First-principles data

| Compound | Symmetry | Case | Theory | Remark | Result | experiment |
|---|---|---|---|---|---|---|
| MnRb2Te2(110) surface | Ibam | Rb-terminated, with Te beneath, from the bulk band edges | r²SCAN+rVV10 | - | surface ionisation energy 3.13 eV | - |
| FeRu2Nb | Fm-3m | neutral V(Ru), 32 atoms per supercell, pure elements as reference | SevenNet-l3i5 (machine-learned potential) | - | E_f 1.60 eV | - |
| SrLi4P2 | R-3m | - | HSE06 | - | theoretical minimum direct energy gap 2.47 eV; theoretical band-gap energy (incl. SOC) 1.63 eV | - |
| Cu5Pd | Cmmm | - | PBEsol | - | lowest zone-centre optic mode frequency (negative when imaginary) 136.2 1/cm | - |
| Na4CP2O7·2H2O | P-4 | neutral V(O), Wyck. 4h, x/a = 0.16, y/b = 0.82, z/c = 0.35, O-rich chemical potentials | r²SCAN+rVV10 | - | unrelaxed defect formation energy 6.51 eV; change in total magnetization 0.0 Bohr magnetons | - |
| Rh7Mn6CoLa2O24 | R-3 | - | HSE06 | - | V/N 10.3 Å³ per atom | - |
| AuPd3La2P4 | P-4m2 | - | r2SCAN | - | reflectance at a wavelength of 450 nm 46 %; reflectance at a wavelength of 550 nm 46 %; reflectance at a wavelength of 633 nm 42 %; reflectance at a wavelength of 650 nm 42 % | - |
| Pt2S3 | R-3m | holes | r²SCAN + spin-orbit coupling | The undoped crystal's own electrons and holes change the coefficient by 10 μV/K or more up to 10²¹ per cm³ at 300 K, up to 10²¹ at 600 K and up to 10²¹ at 900 K, and the second set's often at heavier doping and lower temperature too. Those values hang on the overlap, and on giving electrons and holes the same relaxation time. r2SCAN can close a real gap. HSE06 gives these bands no gap | thermoelectric power at 900 K and a carrier density of 1e+18 cm⁻³ 26 μV/K; thermoelectric power at 900 K and a carrier density of 1e+19 cm⁻³ 26 μV/K; thermoelectric power at 900 K and a carrier density of 1e+20 cm⁻³ 25 μV/K; thermoelectric power at 900 K and a carrier density of 1e+21 cm⁻³ 22 μV/K | - |
| BaIrAs2 | Cmcm | - | r2SCAN | - | average imaginary part of the interband relative permittivity (800–2500 nm) 26 | - |
| C16H18OS | P-1 | - | r²SCAN+rVV10 | - | main component V_zz of the EFG tensor at O -15.3 ×10²¹ V/m²; (V_xx − V_yy)/V_zz at the O site 0.14; absolute value of eQV_zz/h at the oxygen nucleus 9.46 MHz; maximum oxygen nuclear quadrupole resonance (NQR) frequency 2.83 MHz; main component V_zz of the EFG tensor at S -18.4 ×10²¹ V/m²; (V_xx − V_yy)/V_zz at the S site 0.99 | - |
| Bi2ErTl3S6 | C2/m | - | HSE06 | 4f levels left out | theoretical minimum direct energy gap 1.93 eV | - |
| Ni8Ga2Al | Immm | - | r2SCAN | - | μ_0M 0.18 T; spin polarization of the density of states at the Fermi level -56 % | - |
| CdPd7 | Fm-3m | - | r2SCAN | - | crystallographic density D_x 11.52 g/cm3; average nearest-neighbor distance 2.795 angstrom; cell parameter a 7.906 angstrom; average distance from the Cd site to its 12 nearest neighbors 2.795 angstrom | - |
| MoBaSbO6 | P312 | - | r²SCAN+U and HSE06 | - | single-crystal elastic constant C11 213 GPa; single-crystal elastic constant C12 116 GPa; single-crystal elastic constant C13 45.7 GPa; single-crystal elastic constant C33 90.4 GPa; single-crystal elastic constant C44 28.7 GPa; single-crystal elastic constant C15 -15.8 GPa | - |
| moganite (SiO2) | C2/c | +1% equibiaxial strain in (010) | r2SCAN | - | theoretical minimum direct energy gap 6.703 eV | unstrained SiO2 (P42/mnm): optical gap = 8.75 eV (single crystal, 290 K, optical absorption threshold) |
| C10H9Cl3IO4S4 | P-1 | - | r²SCAN+rVV10 | - | energy above the convex hull 519 meV/atom; E_coh 4.12 eV per atom; crystallographic density D_x 2.20 g/cm3; ΔE_f with SOC -0.016 eV per atom | - |